Calculated properties

monoclinic elemental silicon (Si) (P21/m, monoclinic), (010) facet, 7.7 Å film, hydrogen-capped
functional: PET-MAD-S 1.6 (machine-learned potential)
surface energy referenced to the bulk and molecular H2: 0.184 J m-2

Zn2TeS (Cm), Pm on Zn's site, site 2a at 0.74 0 0.2
functional: r2SCAN with HSE06 band edges
remark: 4f levels left out
E(+1/0) - E_VBM: 2.08 eV
E_CBM - E(+1/0): 0.02 eV

monoclinic Ga3CuHf2 (Cm, monoclinic), (001) facet
functional: r2SCAN+rVV10
γ_surf: 1.91 J m-2

palladium cobalt oxide delafossite
functional: optB88-vdW
second-order elastic constant C33: 530 GPa
second-order elastic constant C44: 57.9 GPa
second-order elastic constant C66: 97.1 GPa

cubic Cr4InCuTe8 (F-43m, cubic)
functional: r2SCAN+rVV10
mean net atomic charge of Cu from Bader analysis: 0.27 e
mean net atomic charge of In from Bader analysis: 0.80 e
mean net atomic charge of Cr from Bader analysis: 1.03 e
mean net atomic charge of Te from Bader analysis: -0.65 e

TiO (P1)
functional: r2SCAN+U
cell volume per atom: 11.1 Å³ per atom
expt.: TiO (Fm-3m): volume = 9.11 Å³/atom (diffraction)

MgHgSi2As4 (I-4)
functional: Boltzmann equation in r2SCAN
Wigner coherence term as a fraction of the total lattice thermal conductivity at 300 K (r2SCAN, Boltzmann transport): 2.51 %
κph anisotropy ratio (max/min, 300 K, r2SCAN-BTE): 1.14
lowest directional κL at 300 K (r2SCAN, phonon BTE): 3.24 W/m-K
r2SCAN Boltzmann-equation mean phonon linewidth relative to frequency at 300 K: 1.38 %
isotropic average of the lattice thermal conductivity tensor at 300 K (Boltzmann transport, r2SCAN meta-GGA): 3.53 W/m-K

Y5Co2Bi (I4/mcm)
functional: r²SCAN
Bi NQCC (absolute value): 47.4 MHz
highest nuclear quadrupole resonance frequency of bismuth: 7.86 MHz